- Ho3Hg (Pnma): DFT (r2SCAN) mean atomic volume 28.9 Å^3/atom
- BiTaOF₆ (P2₁, no. 4): DFT (r2SCAN) mean atomic volume 16.0 Å^3/atom
- beryllium selenide (P6₃/mmc, no. 194): hybrid DFT (HSE06) mean atomic volume 14.6 Å^3/atom
- YNi₂ (Fd3̄m, no. 227): DFT (r2SCAN) mean atomic volume 15.1 Å^3/atom [observed: volume 15.43 Å³/atom (diffraction)]
- Hf₂CN (R3̄m, no. 166): PET-OMat-S (machine-learned potential) mean atomic volume 12.1 Å^3/atom
- Na₂Hg₃SnBi₄ (Cm, no. 8): DFT (r2SCAN) mean atomic volume 32.1 Å^3/atom
- theta-tantalum(III) nitride: DFT (PBEsol) mean atomic volume 10.6 Å^3/atom [observed: volume 10.78 Å³/atom (diffraction)]
- TiV₂Mo (Fm3̄m, no. 225): DFT (PBE) mean atomic volume 14.8 Å^3/atom